[DFT-HSE06] Rb6Au2H3Br (space group C2/m): calculated lowest direct bandgap = 1.75 eV, bandgap calculated with spin–orbit coupling (SOC) = 1.69 eV, calculated minimum vertical band gap in the presence of SOC = 1.76 eV
[DFT-HSE06] Ba₂OTe (space group Cmcm): calculated lowest direct bandgap = 2.42 eV, bandgap calculated with spin–orbit coupling (SOC) = 2.31 eV, calculated minimum vertical band gap in the presence of SOC = 2.31 eV; vs expt.: Ba2OTe (P4/nmm): optical gap 3.0 eV (approximate value); Ba2OTe (P4/nmm): band gap 2.93 eV (single crystal, optical absorption edge)
[DFT-HSE06] PtSnTe (space group P2₁3): calculated lowest direct bandgap = 0.52 eV
[r²SCAN+U] LaCrTeO6 (space group P-31c): calculated lowest direct bandgap = 3.32 eV, bandgap calculated with spin–orbit coupling (SOC) = 3.23 eV
[GW (G0W0@r²SCAN)] BaC₂ (space group C2/c): calculated lowest direct bandgap = 4.39 eV, VBM quasiparticle weight Z = 0.77, Z(CBM) = 0.83, bandgap calculated with spin–orbit coupling (SOC) = 4.28 eV, calculated minimum vertical band gap in the presence of SOC = 4.39 eV
[HSE06+D3] zinc-blende AlN: calculated lowest direct bandgap = 5.80 eV, density = 3.35 g/cm^3, energy relative to competing phases = 27 meV per atom; vs expt.: AlN (F-43m): smallest direct gap 5.93 eV (film, spectroscopic ellipsometry); AlN (phase not stated): density 3.26 g/cm³ (298 K, hexagonal)
[DFT-HSE06] KSrVO₄ (space group Pnma): calculated lowest direct bandgap = 5.52 eV, bandgap calculated with spin–orbit coupling (SOC) = 5.52 eV
[DFT-HSE06] Cs₃Sr₂F₇ (space group I4/mmm): calculated lowest direct bandgap = 7.90 eV, bandgap calculated with spin–orbit coupling (SOC) = 7.87 eV